First-principles data

With r²SCAN, we obtain for CaAu₂Zn₂In (#164) a reflectance (450 nm) of 68 %, a reflectance (550 nm) of 71 %, a reflectance (633 nm) of 68 % and a reflectance (650 nm) of 67 %.

Calculations on AgTaS₂ (#194) with r²SCAN yield an elastic constant (C11) of 174 GPa, an elastic constant (C12) of 42.6 GPa, an elastic constant (C13) of 58.5 GPa, an elastic constant (C33) of 293 GPa and an elastic constant (C44) of 12.0 GPa.

With r2SCAN+rVV10, we obtain for amorphous Si56C31H7O6 at 2.171 g/cm³ (remark: a learned potential made the glass; this method failed its lab check; its conductivities tend to be low) a Allen-Feldman thermal conductivity at 300 K of 0.665 W/(m K) and a thermal diffusivity at 300 K of 0.397 mm²/s.

With r²SCAN, we obtain for the (111) surface of Fr2TaCl6 (Fm-3m) (18.0 Å film) a theoretical band gap of 0.00 eV.

Calculations on the hafnium-vacancy pair (Hf_Y–V_Y) in cubic Y₂O₃ with HSE06 yield a metastable transition level above valence band (0/-1) of 1.42 eV, a metastable transition level below conduction band (0/-1) of 4.24 eV, a metastable transition level above valence band (-1/-2) of 1.38 eV and a metastable transition level below conduction band (-1/-2) of 4.28 eV.

With r²SCAN, we obtain for InGa₂Sn₂ (#139) a states at the Fermi level of 0.34 per eV per atom.

With HSE06, we obtain for Hf4PdCu (P4/mmm) a lowest optical phonon at the zone centre (negative if imaginary) of 51.28 cm⁻¹.

With r2SCAN+U, we obtain for FeSnWO₆ (#15) an electrons per atom (filled shells, Fe 3d) of 6.1, a band centre from the valence band top (filled shells, Fe 3d) of -3.60 eV, an electrons per atom (filled shells, Sn 5s) of 0.6, a band centre from the valence band top (filled shells, Sn 5s) of -8.36 eV, an electrons per atom (filled shells, Sn 5p) of 0.8 and a band centre from the valence band top (filled shells, Sn 5p) of -5.97 eV.

With r²SCAN, we obtain for La₃Ir₃Ga₈ (#71) a resistivity times mean free path along worst axis of 36.5 ×10⁻¹⁶ Ω m².

Calculations on Pm₂ScRhO₆ (#14) with r²SCAN yield a formation energy of -3.09 eV/atom.

Calculations on NaWBr₆ (#15) with HSE06 yield a theoretical least direct gap of 1.20 eV.

With r²SCAN, we obtain for Zr5Ru6Ga (Immm) an interband ε2 (0.5 eV) of 23, an interband ε2 (0.75 eV) of 21, an interband ε2 (1 eV) of 23, an interband ε2 (1.25 eV) of 28, an interband ε2 (1.5 eV) of 30 and an interband ε2 (2 eV) of 22.

With RS-DDH, we obtain for AlB₃N₄ (#8) (+1.6% uniaxial strain parallel to [100]) a theoretical band gap of 4.30 eV.

Calculations on LaNdAl₂O₆ (#44) with r2SCAN shifted to the HSE06 gap (remark: 4f levels left out) yield an onset of direct absorption at 1 per μm of 5.86 eV, a theoretical onset above band gap of 0.68 eV, an onset of direct absorption at 10 per μm of 6.48 eV, a direct absorption at 589 nm of 0.00 per μm and an efficiency of an ideal solar cell 0.5 μm thick by direct absorption of 0.0 %.

With r2SCAN+rVV10, we obtain for C₁₂H₁₂N₂O₂ (#14) a hole mass (at 4° from a) of 10 m_e and a hole mass (along b) of 36 m_e.

With r²SCAN, we obtain for Rh₂PdSb (#123) a resistivity times mean free path along worst axis of 16.5 ×10⁻¹⁶ Ω m².

With r²SCAN, we obtain for BaIn₆Ga₂ (#123) a mean Bader basin volume (Ba) of 28.2 Å³, a mean Bader basin volume (In) of 26.6 Å³ and a mean Bader basin volume (Ga) of 24.6 Å³.

With HSE06 with spin–orbit coupling, we obtain for free carriers (electrons) in CdSeO₄·H₂O (#14) a Seebeck coefficient at 300 K (doping 1e+18 per cm³) of -386 μV/K, a Seebeck coefficient at 300 K (doping 1e+19 per cm³) of -197 μV/K and a Seebeck coefficient at 300 K (doping 1e+20 per cm³) of -60 μV/K.

With r²SCAN, we obtain for TaNbCrMn (#99) a permittivity at 633 nm (ε1) of 13 and a permittivity at 633 nm (ε2) of 29.

With r²SCAN, we obtain for Ti₂NiIrCu₂Ga₂ (#115) a states at Fermi level with spin-orbit coupling of 0.61 per eV per atom.

Calculations on GdVO₄ (#125) with r²SCAN yield a rms displacement at 298 K (Gd, c) of 0.070 Å, a rms displacement at 298 K (Gd, perpendicular to c) of 0.066 Å, a rms displacement at 298 K (V, c) of 0.056 Å, a rms displacement at 298 K (V, perpendicular to c) of 0.074 Å, a rms displacement at 298 K (O, c) of 0.084 Å and a rms displacement at 298 K (O, perpendicular to c) of 0.085 Å.

Calculations on ordered Mg₀.₂₅Hg₀.₇₅Br₂ (#166) with r2SCAN+rVV10 yield a field gradient Vzz (Mg) of 0.052 ×10²¹ V/m², a field gradient's asymmetry (Mg) of 0.01, a quadrupole coupling size (Mg) of 0.248 MHz and a highest NQR line (Mg) of 0.074 MHz.

Calculations on RbCu2ZrCl8 (P-1) with r2SCAN+U+rVV10 yield a quadrupole coupling size (Cu) of 36.1 MHz, a highest NQR line (Cu) of 18.5 MHz, a field gradient Vzz (Zr) of -7.96 ×10²¹ V/m², a field gradient's asymmetry (Zr) of 0.25, a quadrupole coupling size (Zr) of 33.9 MHz and a highest NQR line (Zr) of 10.0 MHz.

With r2SCAN+rVV10, we obtain for C7H7BrN2O (P21) a mean Bader charge (C) of 0.33 e, a mean Bader charge (H) of 0.25 e, a mean Bader charge (O) of -1.30 e, a mean Bader charge (N) of -1.33 e and a mean Bader charge (Br) of -0.09 e.

Calculations on cubic antiperovskite MgNi₃C with r²SCAN yield a plasma frequency of 3.51 eV, a rms Fermi velocity of 2.08 ×10⁵ m/s, a resistivity times mean free path of 12.0 ×10⁻¹⁶ Ω m² and a spin polarisation of current of 12 %. In the lab, MgNi3C (Pm-3m) shows a plasma energy of 2.11 eV (polycrystal, 300 K, Drude-Lorentz fit to infrared conductivity).

Calculations on Mn₂PtSb₆ (#162) with r²SCAN yield a theoretical band gap of 0.00 eV.

With r2SCAN+rVV10, we obtain for amorphous 62.4In₂O₃·8.5Ga₂O₃·15.4ZnO·13.7SnO₂ (remark: a learned potential made the glass) a density of 6.709 g/cm³, a Young's modulus of 111.094 GPa, a mean coordination of the cations of 5.506, a mean bond length of 2.121 Å and a formation energy of -1.793 eV/atom.

With r²SCAN, we obtain for Ca3Ag3Al8 (Immm) an absorption of a small sphere in water (400 to 700 nm) of 12 μm²/μm³ and an absorption of a small sphere in water (700 to 1350 nm) of 3.8 μm²/μm³.

Calculations on HfZr₇C₄As (#160) with HSE06 yield a formation energy of -0.87 eV/atom.

Calculations on Na₂CaVO(PO₄)₂ (#62) with r2SCAN+U yield a mean Bader basin volume (Na) of 7.9 Å³, a mean Bader basin volume (Ca) of 12.0 Å³, a mean Bader basin volume (V) of 7.4 Å³, a mean Bader basin volume (P) of 2.8 Å³ and a mean Bader basin volume (O) of 14.7 Å³.

Calculations on Pa3̄ platinum diphosphide (100) on top of Fd3̄m germanium (100) with r2SCAN+rVV10 with HSE06 band edges yield a valence offset (film less substrate) of -0.67 eV and a conduction offset (film less substrate) of 0.42 eV.

With r²SCAN, we obtain for Ti₆PtGa (#200) a net magnetic moment of 0.08 μB/atom.